Simulation summary

r²SCAN gives KNaB2O4 (space group P1) (remark: without LO-TO splitting) an ω_max(Γ) of 1560 cm^-1.
GGA-PBEsol gives TiMoN (space group I-4m2) (remark: without LO-TO splitting) an ω_max(Γ) of 670 cm^-1.
Experimentally, Li2SO4 (P21/c) has a highest zone-centre phonon of 1194 cm⁻¹ (Raman). r2SCAN+rVV10 gives Li2SO4 (lithium sulfate) (space group P63/m) (remark: without LO-TO splitting) an ω_max(Γ) of 1195 cm^-1.
GGA-PBEsol gives BaMg2Si2 (space group I4/mmm) (remark: without LO-TO splitting) an ω_max(Γ) of 364 cm^-1.
GGA-PBEsol predicts that Ti2NbCN2 (space group I4mm) (remark: without LO-TO splitting) has an ω_max(Γ) of 672 cm^-1.
GGA-PBEsol predicts that pyrite-type gold diantimonide (at 4 GPa) (remark: without LO-TO splitting) has an ω_max(Γ) of 176 cm^-1.
r²SCAN predicts that Na2MgSiS4 (space group C2) (remark: without LO-TO splitting) has an ω_max(Γ) of 522 cm^-1.
MACE-MPA-0 (machine-learned potential) predicts that RuCuAl2 (space group P4/mmm) (remark: without LO-TO splitting) has an ω_max(Γ) of 357 cm^-1.
GFN1-xTB (tight binding) predicts that ordered Ga0.75Al0.25As (space group P-4m2) (+2% biaxial strain in the (001) plane, other dimensions held) (remark: without LO-TO splitting) has an ω_max(Γ) of 315 cm^-1.
r2SCAN+rVV10 gives PbMgSe2 (space group Pmn21) (remark: without LO-TO splitting) an ω_max(Γ) of 228 cm^-1.
As measured, CaC2 (I4/mmm) at ambient pressure has a highest zone-centre phonon of 1864 cm⁻¹ (powder, Raman at room temperature). GGA-PBEsol gives CaC2 (space group I4/mmm) (at 5 GPa) (remark: without LO-TO splitting) an ω_max(Γ) of 1875 cm^-1.
PET-OMat-S (machine-learned potential) predicts that IrCo2CuAl2 (space group P-4m2) (remark: without LO-TO splitting) has an ω_max(Γ) of 394 cm^-1.
GGA-PBE predicts that CoCu2 (space group Fm-3m) (remark: without LO-TO splitting) has an ω_max(Γ) of 240 cm^-1.
GGA-PBEsol predicts that PtCuAl (space group P3m1) (remark: without LO-TO splitting) has an ω_max(Γ) of 350 cm^-1.
r²SCAN gives TaMo2N3 (space group P-62m) (remark: without LO-TO splitting) an ω_max(Γ) of 602 cm^-1.
PET-MAD-S 1.6 (machine-learned potential) gives hexagonal close-packed rhenium (+1.5% biaxial strain in the (10-10) plane) (remark: without LO-TO splitting) an ω_max(Γ) of 118 cm^-1.